{"compound": "VIr₂Al₈", "space_group": "Immm", "method": "r²SCAN", "permittivity at 633 nm (ε1)": 9.5, "permittivity at 633 nm (ε2)": 17}
{"compound": "Mn₂P (dimanganese phosphide)", "space_group": "I4/mcm", "system": "+3.6% shear strain between [001] and [110]", "method": "HSE06", "lowest optical phonon at the zone centre (negative if imaginary) [cm⁻¹]": 221.2}
{"compound": "CsInP", "space_group": "C2/m", "method": "r²SCAN+rVV10", "formation energy [eV per atom]": -0.5}
{"compound": "Magnéli phase V₆O₁₁", "method": "r²SCAN+U+rVV10", "formation energy [eV per atom]": -2.5, "observed": "formation enthalpy -4099 kJ/mol (powder, 298.15 K, combustion calorimetry)"}
{"compound": "YFeSiO₅", "space_group": "C2/c", "method": "HSE06", "calculated least direct gap [eV]": 3.41, "calculated band gap with spin-orbit coupling [eV]": 3.40}
{"compound": "Ag₃IrF₇", "space_group": "Cm", "method": "r²SCAN", "magnetic moment [μB per atom]": 0.1}
{"compound": "ordered Si₀.₅Ge₀.₅", "space_group": "Amm2", "system": "+1.5% shear strain between [100] and [001]", "method": "Tersoff (force field)", "remark": "without LO-TO splitting", "highest zone-center phonon [cm⁻¹]": 499, "observed": "Si0.5Ge0.5 (diamond-type random alloy, Fd-3m): highest zone-centre phonon 490 cm⁻¹ (film, 300 K, Raman scattering)"}
{"compound": "ordered Ga₀.₅Al₁.₅O₃", "space_group": "R3̄", "method": "HSE06", "calculated band gap [eV]": 6.9, "observed": "Ga0.5Al1.5O3 (alloy, R-3c): band gap 7.88 eV (film, XPS energy-loss onset)"}